DFT results

DFT (PBEsol) predicts that the Mn-Fe-Ni compound Mn₃Fe₂Ni₂ [R3m] has a V/N of 10.2 A^3/atom.
r2SCAN meta-GGA predicts that the indium hafnium fluoride In₃HfF₇ [Cm] has a V/N of 19.9 A^3/atom.
r2SCAN meta-GGA predicts that Li₄CuNCl₂ [Immm] has a V/N of 15.6 A^3/atom.
r2SCAN+U predicts that the barium nickel titanium oxide BaNi₂TiO₆ [Cmc2₁] has a V/N of 12.4 A^3/atom.
r2SCAN meta-GGA predicts that L10 TaIr has a V/N of 15.8 A^3/atom. Measurements on TaIr (Pmma) find a volume of 15.47 Å³/atom (diffraction).
MACE-MPA-0 (machine-learned potential) predicts that the calcium palladium silver phosphide Ca₂PdAgP₂ [P6̄m2] has a V/N of 20.6 A^3/atom.
r2SCAN+rVV10 predicts that NdH₂Br [R3̄m] has a V/N of 17.3 A^3/atom.
r2SCAN+U predicts that BaMn2AmO5 [P4/mmm] has a V/N of 13.4 A^3/atom.